First-principles data

crystal  symmetry  system  functional  computed VBM–CBM gap [eV]  expt.
NY2  P-3m1, No. 164  -  HSE06 hybrid DFT  0.00  -
AuHf4Rh  P4/mmm, No. 123  -  HSE06 hybrid DFT  0.00  -
CCr2V  Cmcm, No. 63  -  r2SCAN meta-GGA  0.00  -
delafossite CuCoO2  R-3m  -  HSE06 hybrid DFT  2.44  -
Fr2Se4U  I4/mmm, No. 139  -  HSE06 hybrid DFT  0.93  -
CrSe3V  P21/m, No. 11  -  HSE06 hybrid DFT  0.94  -
FeMoRh14  P4/mmm, No. 123  -  r2SCAN meta-GGA  0.00  -
Ni4Ti3  I4/mmm, No. 139  on the lattice of Ti3Pd4  HSE06 hybrid DFT  0.00  -
LuRhAu2  P4/mmm  -  HSE06 hybrid DFT  0.00  -
Al2CoNi2Ti  -  (010) thin film, about 12 Å thick (on the ordered crystal's own axes), with Ge for the outermost Al  HSE06 hybrid DFT  0.00  -
C24H24CoN6O4  P-1  -  HSE06 hybrid DFT  3.77  -
Ba2Ca6La3Sr  I4mm, No. 107  -  SOGGA  0.00  -
CuHfTi(110) surface  I4mm, No. 107  8.6 Å film  r2SCAN meta-GGA  0.00  -
zinc-blende ClCu  F-43m, No. 216  -  HSE06+D3  2.42  band gap = 3.4 eV (4 K)
CaAu2  Imma  -  r2SCAN+rVV10  0.00  -
O2TeY2  P-3m1, No. 164  -  DD-PBE0  1.61  -
GeMn2Pd  P4/mmm, No. 123  -  GGA-PBEsol  0.00  -
AsCd2Cl  Pmma, No. 51  -  HSE06 hybrid DFT  1.66  -
AgAuPdY  I-4m2, No. 119  -  HSE06 hybrid DFT  0.00  -
ordered MgSe0.5Te0.5  P3m1, No. 156  -  HSE06 hybrid DFT  2.63  -
In3La3Rh2  P-62m, No. 189  -  PBEsol+DMFT  0.00  -
Cd3SSe2  P3m1, No. 156  -  DFT-LDA  0.50  -
C2CrMgO6  P2/c, No. 13  -  r2SCAN+U+rVV10  1.58  -
Al4Se7Sn  Pc, No. 7  -  HSE06 hybrid DFT  3.21  -